BaSr2Ge3S9 (space group #2) / r²SCAN+rVV10 / stiffness matrix element C44 15.9 GPa / stiffness matrix element C55 16.6 GPa / stiffness matrix element C66 19.1 GPa / stiffness matrix element C14 2.2 GPa / stiffness matrix element C15 4.9 GPa / stiffness matrix element C16 7.1 GPa
LaCoAl4 (space group #51) / HSE06 + spin-orbit coupling / intrinsic conductivity normalised by the relaxation time τ at 300 K 60 ×10¹⁸ per Ω m s / intrinsic conductivity normalised by the relaxation time τ at 600 K 66 ×10¹⁸ per Ω m s / intrinsic conductivity normalised by the relaxation time τ at 900 K 73 ×10¹⁸ per Ω m s
Zn2GaPN4 (space group I-4), N on Zn's site, site 2a at 0 0 0 / DD-RSH-CAM (remark: further charges may be stable) / charge-state transition level (0/-1) referenced to the VBM 3.03 eV / charge-state transition level (0/-1) under the CBM 1.43 eV / charge-state transition level (-1/-2) referenced to the VBM 3.30 eV / charge-state transition level (-1/-2) under the CBM 1.17 eV
CrMn2Ni9 (space group P4/mmm) / r²SCAN + spin-orbit coupling / spin magnetization μ₀M 1.28 T
amorphous hafnium aluminum strontium oxynitride (Hf0.53Al0.34Sr0.13O0.746N0.636) / r²SCAN+rVV10 (remark: a learned potential made the glass) / dens. 7.09 g cm⁻³
TiRh2Ir (space group P4/mmm) / r²SCAN / density of states at the Fermi level 0.71 per eV per atom
samarium nitride (space group #225) / r²SCAN / mean atomic volume 16.1 Å3/atom [experiment: volume 15.89 Å³/atom (diffraction)]
Ni26Bi15S16 (space group #6) / r²SCAN+rVV10 (remark: the magnetic order is undecided) / net magnetic moment μ 0.01 μB per atom
K2P2SO5 (space group #44) / GGA-PBEsol / wavenumber of the lowest-lying optical phonon at the Brillouin zone centre (negative if imaginary) 29.77 cm^-1 / average ε_∞ 2.141 / long-wavelength refractive index n_∞ averaged over polarisation directions 1.463
V2MnAl (space group #131), on the lattice of V2MoAl / DFT-LDA / near-Fermi-level density of states (DOS, window half-width ≈ 0.2 eV) 0.734 states/eV per atom
monolayer PtSe2 on Nb2CS2 / r²SCAN+rVV10 with HSE06 band edges (remark: this method failed a lab check: a barrier's change between two contacts, against spectra) / barrier height Φ_Bn 1.34 eV / barrier height Φ_Bp 0.406 eV
Ba3Si2As4 (space group #15), Ge_As defect, site 8f at 0.25 0.2 0.29 / r²SCAN+rVV10 with HSE06 band edges / charge-state transition level (+1/0) referenced to the VBM 0.18 eV / charge-state transition level (+1/0) under the CBM 1.15 eV / charge-state transition level (0/-1) referenced to the VBM 0.85 eV / charge-state transition level (0/-1) under the CBM 0.47 eV
PbMg2Cl6 (space group #162) / r²SCAN+rVV10 / bulk modulus B 41 GPa
BaPt2Si2 (space group #70) / r²SCAN / real part of the dielectric function at 633 nm -5.2 / optical dielectric constant (imaginary part, 633 nm) 12
Cs2RbKH4 (space group #123) / GGA-PBEsol / enthalpy of formation -0.18 eV atom⁻¹
Fm-3m VN(100) on Pbca PdSe2(001) / r²SCAN+rVV10 / d_min (film–substrate) 2.62 angstrom / interface dipole potential -0.94 eV
VW5Al2 (space group #115) / r²SCAN / average net Bader charge per V atom 0.81 e / average net Bader charge per W atom -0.78 e / average net Bader charge per Al atom 1.55 e
Sr2TeSe (space group #160) / r²SCAN+rVV10 / mean atomic volume 33.9 Å3/atom
RhNi5Cu6 (space group #10) / GGA-PBEsol (remark: without LO-TO splitting) / highest-frequency Γ mode without LO–TO splitting 291 cm^-1
Co3Si4O10(OH)2 (space group #2) / r²SCAN+U+rVV10 / enthalpy of formation -2.31 eV atom⁻¹
Ag(111) on ZnF2(100) (rutile structure) / r²SCAN+rVV10 / interface spacing 2.30 angstrom
CBTS (space group #152), Sb_Sn defect / HSE / charge-state transition level (+1/0) referenced to the VBM 0.93 eV / charge-state transition level (+1/0) under the CBM 0.67 eV / charge-state transition level (0/-1) referenced to the VBM 1.03 eV / charge-state transition level (0/-1) under the CBM 0.57 eV
ScBiSbInO6 (space group #146) / MACE-MPA-0 (machine-learned potential) / elastic stiffness coefficient c44 25.27 GPa / Γ-point frequency of the computational cell's topmost phonon branch 627.2 cm^-1 / Hill-averaged Poisson ratio 0.249 / longitudinal sound velocity v_l (polycrystalline) 3.967 km s⁻¹ / shear sound speed (polycrystalline) 2.294 km s⁻¹ / elastic Debye temperature θ_D 306.0 K
D0a NbNi3 / r²SCAN / resistivity at 300 K with current parallel to a 21 μΩ·cm / ρ (I ∥ b) at 300 K 19 μΩ·cm / c-axis resistivity at 300 K 44 μΩ·cm